- tetragonal GaTa7 (space group P4/mmm): r²SCAN formation enthalpy -0.10 eV per atom
- trigonal As2Mg2Sr (space group P-3m1): r²SCAN formation enthalpy -1.16 eV per atom
- monoclinic I3Tl (space group C2/m): r2SCAN+rVV10 formation enthalpy -0.35 eV per atom
- Cs2LiAgPo2 (space group P-4m2): r2SCAN+rVV10 formation enthalpy -0.86 eV per atom
- LiNiGe (space group F-43m): r²SCAN formation enthalpy -0.13 eV per atom
- orthorhombic As2HgK2Mg (space group Ibam): HSEsol formation enthalpy -0.57 eV per atom
- Rb2Te2 (space group P2/m): r2SCAN+rVV10 formation enthalpy -1.02 eV per atom
- tetragonal Cu2O4W (space group P4/nbm): r²SCAN formation enthalpy -1.41 eV per atom
- orthorhombic Ba2F3SbTe2 (space group Pmn2_1), spin-restricted: rev-vdW-DF2 formation enthalpy -2.51 eV per atom
- monoclinic MnNa2SnTe4 (space group Cm): LDA (remark: doubtful: it includes the strain energy of another functional's geometry) formation enthalpy -0.34 eV per atom
- orthorhombic Au3Nb4Ta6W2 (space group Cmmm): r²SCAN formation enthalpy -0.02 eV per atom
- hexagonal CoCsFeO4 (space group P6_3): r²SCAN formation enthalpy -1.54 eV per atom
- Li3BeZn2As3 (space group Imm2): r²SCAN formation enthalpy -0.58 eV per atom
- triclinic CuLi3O4Tm (space group P-1): PBEsol formation enthalpy -2.00 eV per atom
- antiperovskite AlCLa3: r²SCAN formation enthalpy -0.28 eV per atom
- MgGa2Te4 (space group R-3m): vdW-DF3-opt2 formation enthalpy -0.43 eV per atom
- monoclinic Ni4O8Rb (space group P2_1/m): r2SCAN+rVV10 formation enthalpy -1.11 eV per atom
- NbMo2F9 (space group P-3m1): r2SCAN+U formation enthalpy -2.83 eV per atom
- orthorhombic AuSnTh (space group Imm2): r²SCAN formation enthalpy -0.70 eV per atom
- HoHfTa3C5 (space group R3m): PBE formation enthalpy -0.66 eV per atom
- alpha-B2Mo: MACE-MPA-0 (machine-learned potential) formation enthalpy -0.29 eV per atom; vs lab value: formation enthalpy -96.2 kJ/mol (hexagonal, 298 K)
- tetragonal La4Ni3O10 (space group I4/mmm): r²SCAN formation enthalpy -2.68 eV per atom
- rhombohedral BBe2F2O3Tl (space group R32): r2SCAN+rVV10 formation enthalpy -2.80 eV per atom
- rhombohedral Ba2FGa2H9 (space group R3): r²SCAN formation enthalpy -0.68 eV per atom
- cubic inverse perovskite Ba3NSb: PBE formation enthalpy -0.81 eV per atom
- orthorhombic OsSSn (space group Pmn2_1): PBEsol formation enthalpy -0.22 eV per atom
- LiCa2CuSb4 (space group P-4m2): r2SCAN+rVV10 formation enthalpy -0.65 eV per atom
- monoclinic O8P4 (space group C2/c): r²SCAN formation enthalpy -1.91 eV per atom
- CsBTeS (space group Immm): r2SCAN+rVV10 formation enthalpy -0.70 eV per atom
- orthorhombic BHO2 (space group Cmc2_1): r2SCAN+D4 formation enthalpy -1.93 eV per atom; vs lab value: BHO2 (III, orthorhombic, Pnma): formation enthalpy -188.5 kcal/mol (single crystal, 298 K, solution calorimetry)
- tetragonal PbSe (space group P4/nmm): PBE formation enthalpy -0.38 eV per atom; vs lab value: PbSe (Fm-3m): formation enthalpy -99.26 kJ/mol (powder, oxide-melt solution calorimetry)
- tetragonal CoGeLa (space group I4_1md): r²SCAN formation enthalpy -0.52 eV per atom